## MnC4H4O4·4H2O (P-1)
r²SCAN+SOC results
spin contribution to the magnetization: 0.29 T

## C4 N3 Ti8 (C2/m)
r²SCAN results
number of 3d electrons per titanium atom in filled states: 2.6
Ti 3d-band center vs. EF (occupied states): -3.31 eV
number of 2p electrons per carbon atom in filled states: 3.4
C 2p-band center vs. EF (occupied states): -3.63 eV
number of 2p electrons per nitrogen atom in filled states: 4.2
N 2p-band center vs. EF (occupied states): -4.95 eV

## Ga1 Pd1 Pu1 (P63/mmc)
r²SCAN results
N(EF) including spin-orbit coupling: 0.71 per eV per atom

## MnTa2Se4 (C2/m), at 300 K
r²SCAN results
median heat-carrier speed in the least thermally conductive direction: 1.2 km s⁻¹
median phonon scattering time for heat-carrying modes in the direction of poorest heat conduction: 12 ps

## bilayer with Mo0.5W0.5S2 on top of SnSb2Te4
r²SCAN+rVV10 with HSE06 band edges results
conduction-band edge of Mo0.5W0.5S2 above that of SnSb2Te4: 0.463 eV

## Y4SeS3 (P63/mmc)
r²SCAN results
elastic stiffness constant C11: 139 GPa
elastic stiffness constant C12: 67.7 GPa
elastic stiffness constant C13: 72.3 GPa
elastic stiffness constant C33: 144 GPa
elastic stiffness constant C44: 75.8 GPa

## ordered AuBr0.5I0.5 (P42cm), 2D sheet, 2 ML
r²SCAN results
me*: 1.09 m₀

## Bi2 Fe1 O6 Sn1 (P21/c)
r²SCAN+rVV10 results
theoretical bandgap energy: 0.8 eV

## Co1 Cr1 Pt2 (I4/mmm)
r²SCAN results
atomic volume: 14 Å³/atom
measured: Co1 Cr1 Pt2 (P4/mmm): volume = 13.66 Å³/atom (diffraction)

## S2 Sc3 Se2 (C2/m)
r²SCAN results
R at λ = 450 nm: 28 %
R at λ = 550 nm: 20 %
R at λ = 633 nm: 16 %
R at λ = 650 nm: 15 %

## C8H10BaN2O7 (C2/c)
r²SCAN+rVV10 results
linear pressure coefficient of Eg: -53.2 meV/GPa
theoretical band gap volume deformation potential: 1.70 eV
theoretical dE_g^dir/d ln V: 0.43 eV
K: 32.0 GPa

## C23H15NO (P-1)
r²SCAN+rVV10 results
average Bader volume per C atom: 9.8 Å³
average Bader volume per H atom: 6.5 Å³
average Bader volume per O atom: 18.9 Å³
average Bader volume per N atom: 16.1 Å³

## Ag1 S1 Sc1 Se1 (Cm)
GGA-PBEsol results
hole effective mass (harmonic mean over directions): 0.270 m₀
VRH shear modulus G: 21.74 GPa
VRH-averaged elastic modulus E: 59.22 GPa
Poisson's ratio (Hill): 0.362
longitudinal wave speed cL in a polycrystal: 4.264 km s⁻¹

## Sn4CdTe5 (I4/m)
HSE results
formation enthalpy: -0.3 eV per atom

## Gd7 O12 Y1 (I212121)
r²SCAN results
me*: 0.64 m₀

## Ru1 Ta1 V2 (F-43m)
r²SCAN results
unit-cell edge length a: 6.128 Å
mass per unit volume: 11.08 g/cm^3
average nearest-neighbor distance: 2.653 Å